Calculated properties

Task: estimate the r2SCAN shifted to the HSE06 gap result for Sr3CrN4 (Pmn21).
Answer: n_a(589 nm) 2.59, index of refraction for b-polarized light (589 nm) 2.63 and refractive index for 589 nm light polarised parallel to the c-axis 2.51

Q: What does r2SCAN+rVV10 give for orthorhombic BaCu₂AlSe₄ (I222, no. 23)?
A: The L* (CIELAB colour) is 48, the CIELAB a* is -1, the b* (CIELAB color) is -7 and the CIE 1976 a,b chroma is 8.

Q: What does SevenNet-0 (machine-learned potential) give for orthorhombic LaIn₂O₄ (Cmcm, no. 63)?
A: The lowest Γ-point phonon frequency excluding acoustic modes (imaginary reported as negative) is -239.2 cm⁻¹.

Task: estimate the DFT (r2SCAN) result for tetragonal Na₄IrO₅ (I4, no. 79).
Answer: absolute local spin moment on Ir including SOC 0.98 μB and absolute local spin moment on O including SOC 0.22 μB

Task: estimate the MEAM (force field) result for tetragonal NiCu₂ (I4/mmm, no. 139).
Answer: lowest Γ-point phonon frequency excluding acoustic modes (imaginary reported as negative) 140.8 cm⁻¹

Q: What does DFT (r2SCAN) give for orthorhombic KAgNpS₃ (Cmcm, no. 63)?
A: The net spin moment is 0.5 μ_B/atom.

Q: What does hybrid DFT (HSE06) give for trigonal In₂Ga₂PAs₃ (P3m1, no. 156) (at 6 gigapascals)?
A: The theoretical smallest direct gap is 0.847 eV.

Task: estimate the DFT (r2SCAN) result for KMg3(CO3)4 (R32).
Answer: NN C–O separation 1.27 Å, NN Mg–O separation 2.01 Å and NN K–O separation 2.60 Å

Task: estimate the r2SCAN shifted to the HSE06 gap result for trigonal K₂TiF₆ (P3̄m1, no. 164).
Answer: energy at which direct absorption first reaches 1 per micrometre 7.18 eV, theoretical offset of the absorption onset above the band gap 0.03 eV, energy at which direct absorption first reaches 10 per micrometre 7.26 eV, linear absorption coefficient (direct transitions, 589 nm) 0.00 per μm and ideal solar cell efficiency η (thickness L = 0.5 μm, direct absorption) 0.0 %

Q: What does r2SCAN+U give for Rb3Mg2PuCl9 (P-3m1)?
A: The net spin moment is 0.4 μ_B/atom.

Task: estimate the DFT (r2SCAN) result for hexagonal LaIr₆Si₄ (P6̄m2, no. 187).
Answer: ε_2^inter(0.5 eV) 36, ε_2^inter(0.75 eV) 28, ε_2^inter(1 eV) 22, ε_2^inter(1.25 eV) 22, ε_2^inter(1.5 eV) 20 and ε_2^inter(2 eV) 18

Q: What does DFT (r2SCAN) give for orthorhombic Zr₂Rh₃Pt₃ (Pmmm, no. 47)?
A: The ε_1 at 633 nm is 14 and the imaginary part of the relative permittivity at 633 nm is 23.

Q: What does r2SCAN + SOC give for electrons in perovskite BaZrS₃?
A: The Seebeck coefficient α for a doping density of 1e+18/cm³ at 900 K is -684 uV/K, the Seebeck coefficient α for a doping density of 1e+19/cm³ at 900 K is -488 uV/K, the Seebeck coefficient α for a doping density of 1e+20/cm³ at 900 K is -293 uV/K and the Seebeck coefficient α for a doping density of 1e+21/cm³ at 900 K is -112 uV/K.

Q: What does DFT (r2SCAN) give for BaSc4Al5 (P4/mmm)?
A: The ε_1 at 633 nm is -3.2 and the imaginary part of the relative permittivity at 633 nm is 25.

Q: What does PBE+D3 give for tetragonal Na₂Ti₂Sb₂O (I4/mmm, no. 139)?
A: The volume per atom is 20 Å^3/atom.
As measured, Na2Ti2Sb2O (I4/mmm) has a volume of 20.40 Å³/atom (diffraction).

Q: What does DFT (r2SCAN) give for monoclinic Sc₂Ta (C2/m, no. 12)?
A: The ε_2^inter(3 eV) is 15 and the ε_2^inter(5 eV) is 7.3.

Task: estimate the DFT (r2SCAN) result for cubic ZrAuTl (F4̄3m, no. 216).
Answer: volume per atom 23 Å^3/atom

Task: estimate the rVV10 result for rhombohedral SbBSe (R3̄m, no. 166) (ε_biax = +3% in the (0001) plane).
Answer: density of states within about 0.2 eV of the Fermi energy 0.152 states/eV per atom, strain energy 16.29 meV/atom and ⟨σ_∥⟩ (tension positive) 4.101 GPa

Q: What does hybrid DFT (HSE06) give for Pd-site Ni in hexagonal Y₂PdAs₂ (P6₃mc, no. 186) (1 of 8 replaced)?
A: The density of states within about 0.4 eV of the Fermi energy is 0.135 states/eV per atom.

Q: What does DFT (r2SCAN) give for Li2Cd2O3 (C2/m)?
A: The hole eff. mass (b direction) is 0.39 m0, the m_h* along [101̄] is 1.2 m0 and the effective hole mass along a direction tilted 21° from the normal to the a–b plane is 21 m0.

Q: What does DFT (r2SCAN) give for orthorhombic CaAlO(BO₃) (Ccc2, no. 37) (at a temperature of 600 K)?
A: The phononic part of the thermal conductivity for heat flow along the crystallographic a axis is 2.1 W m⁻¹ K⁻¹, the κ_ph ∥ b is 1.6 W m⁻¹ K⁻¹ and the LTC along the c-axis is 2.8 W m⁻¹ K⁻¹.

Q: What does DFT (r2SCAN) give for monoclinic Pr₃AsS₅Cl₂ (Cc, no. 9) (remark: 4f levels left out)?
A: The band gap pressure coefficient is -1.1 meV/GPa, the theoretical V(dE_g/dV) is 0.06 eV, the theoretical V(∂E_g^dir/∂V) is -0.09 eV and the inverse volume compressibility is 56.5 GPa.

Task: estimate the DFT (PBEsol) result for trigonal LaIrSbO₆ (P312, no. 149) (ε_biax = -3% in the (0001) plane).
Answer: net spin moment 0.1 μ_B/atom

Q: What does r2SCAN+rVV10 give for tetragonal La₂ZnSb₄ (P4̄m2, no. 115)?
A: The ε_2^inter(0.5 eV) is 25, the ε_2^inter(0.75 eV) is 20, the ε_2^inter(1 eV) is 13, the ε_2^inter(1.25 eV) is 8.0, the ε_2^inter(1.5 eV) is 7.8 and the ε_2^inter(2 eV) is 13.